At the DFT-PBEsol level, LaSCl (P4/nmm) shows a theoretical minimum direct band gap of 2.720 eV.

In experiments on YN (Fm-3m), the smallest direct gap is 1.45 eV (powder, optical absorption edge). At the DFT-PBE level, YN (F-43m) shows a theoretical minimum direct band gap of 2.208 eV.

According to GW (G₀W₀@PBE), Mg3Sb2 (P-3m1) has a theoretical minimum direct band gap of 1.692 eV.

In experiments on Mg2Sn (Fm-3m) at ambient pressure, the smallest direct gap is 1.2 eV. According to DFT-r2SCAN, antifluorite Mg2Sn (under 2 GPa) has a theoretical minimum direct band gap of 2.200 eV.

In the lab, La2O3 (C-form, Ia-3) shows an optical gap of 5.6 eV (film, onset of strong absorption, UV absorption edge). According to HSE06@PBE, hexagonal La2O3 (ε_biax = +2.4% in the (0001) plane, all other strains zero) has a theoretical minimum direct band gap of 5.874 eV.

Experimentally, unstrained SrSe (NaCl structure, Fm-3m) has a smallest direct gap of 4.47 eV (2 K, at X). According to DFT-PBEsol, SrSe (Fm-3m) (same cell size and shape as SrS) has a theoretical minimum direct band gap of 2.341 eV.

When unstrained CdTe (F-43m) is measured, the band gap is 1.45 eV (bulk). According to HSE06@PBE, zinc-blende CdTe (F-43m) (+1% biaxial strain in the (001) plane) has a theoretical minimum direct band gap of 1.354 eV.

Measurements on In0.5Al0.5N (alloy, wurtzite, P63mc) find an optical gap of 2.56 eV (film, sputtered on sapphire, degenerate n-type 10^20-10^21 cm-3, Burstein-Moss shifted). At the PBE0@PBE level, the (110) surface of ordered In0.5Al0.5N (I-42d) (5.0 Å thin film) shows a theoretical minimum direct band gap of 2.481 eV.

Measurements on BP (F-43m) find a smallest direct gap of 4.25 eV (film, photo- and electroreflectance). According to GW (G₀W₀@PBE), wurtzite BP (P63mc) (+0.8% biaxial strain in the (11-20) plane) has a theoretical minimum direct band gap of 3.521 eV.

At the HSE06@PBE level, elpasolite Cs2AgBiCl6 shows a theoretical minimum direct band gap of 3.878 eV.

In the lab, GaP0.5As0.5 (alloy, F-43m) shows a smallest direct gap of 2.04 eV (polycrystal, 1e+17 carriers per cm³, 300 K, electroreflectance). According to HSE06@PBE, CuAu-ordered Ga2PAs (P-4m2) (+2% biaxial strain in the (100) plane) has a theoretical minimum direct band gap of 1.170 eV.

At the WC level, Ruddlesden-Popper Ba2SnO4 (I4/mmm) shows a theoretical minimum direct band gap of 3.057 eV.

According to GW (G₀W₀@PBE), YScAlN3 (P3m1) (ε_biax = -3% in the (0001) plane, all other strains zero) has a theoretical minimum direct band gap of 2.075 eV.

According to DFT-HSE06, TiGeO4 (Cmmm) has a theoretical minimum direct band gap of 2.760 eV.

At the TASK level, HfSiC2 (P3m1) (ε_biax = +1.6% in the (0001) plane, all other strains zero) shows a theoretical minimum direct band gap of 2.177 eV.

At the DFT-HSE06 level, 2H delafossite CuAlO2 shows a theoretical minimum direct band gap of 3.969 eV.